First-principles data

Compound, Symmetry, observed, Theory, Compression modulus [GPa]
Ca5Si3, #140, -, r²SCAN, 43
La4CuGa3, #123, -, r²SCAN, 55
Sc3Hf2TiC4, #164, -, r²SCAN, 122
Ti2Co3Zn, #123, -, r²SCAN, 158
ZrRh2Au, #123, -, r²SCAN, 210
ordered HgS0.875Se0.125, #156, -, GGA-PBEsol, 59
ZrGeTe3Se, #36, -, r2SCAN+rVV10, 27
C40 vanadium disilicide, #181, "bulk modulus 167.2 GPa (single crystal, Hill average of measured single-crystal elastic constants)", GGA-PBEsol, 188
Hg2CdTe2S, #36, -, r2SCAN+rVV10, 48
NdCu4Al8, I4/mmm, -, r²SCAN, 111
Si7C5, #157, -, PET-OMAD-S (machine-learned potential), 180
Ta2Pt3Zn, #123, -, r²SCAN, 236
ScZrCu2, P4/mmm, -, r²SCAN, 108
Ti3CrAl2, #65, -, r²SCAN, 139
SrLa2PtO5, #127, -, r²SCAN, 120
Ni3SnGe, #166, -, r²SCAN, 139